Computed values

Compound & Symmetry & Case & experiment & Theory & Remark & Result \\
\hline
tungsten monoboride & I4_1/amd & - & WB (α, MoB type, I41/amd): density 15.3 g/cm³ & DFT (r2SCAN) & - & crystal density 11.08 g/cm3; energy relative to competing phases 1207 meV/atom; DOS at the Fermi level 0.47 per eV per atom \\
YSb & P63/mmc & - & YSb (Fm-3m): cohesive energy 911 kJ/mol, or 4.72 eV per atom (heats of formation); YSb (cubic, Fm-3m): density 5.97 g/cm³ & r2SCAN+rVV10 & - & crystal density 5.83 g/cm3; energy relative to competing phases 40 meV/atom; cohesive energy 4.93 eV per atom; DOS at the Fermi level 0.12 per eV per atom \\
zinc-blende cadmium selenide & - & - & CdSe (F-43m): electron mass 0.119 m_e (film, doped, 10.5 nm, 4.2 K, cyclotron resonance) & SCAN & - & electron band mass 0.08 mₑ \\
VO & Pmmn & - & - & DFT (r2SCAN) & - & maximum magnetic moment on an individual atom 2.05 Bohr magnetons; saturation magnetization 0.00 T; energetic preference for ferromagnetism over the lowest-lying alternative ordering -455.4 meV per magnetic atom \\
delafossite ScCuO2 & R-3m & - & - & DFT (LDA) & - & electron band mass 0.65 mₑ \\
Ba3B6SnGeO16 & P1 & - & - & DFT (PBEsol) & doubtful & hole effective mass (harmonic mean over directions) 7.001 mₑ \\
TbSF & P6_3/mmc & - & TbSF (tetragonal PbFCl type, P4/nmm): density 7.04 g/cm³ (X-ray density) & DFT (PBE) & - & crystal density 6.74 g/cm3; energy relative to competing phases 63 meV/atom \\
magnesium germanium nitride & R3m & -2.4% biaxial strain in the (0001) plane & - & DFT (PBEsol) & - & transverse acoustic velocity vT in polycrystalline form 3.967 km s⁻¹; elastic Debye temperature θD 584.9 K \\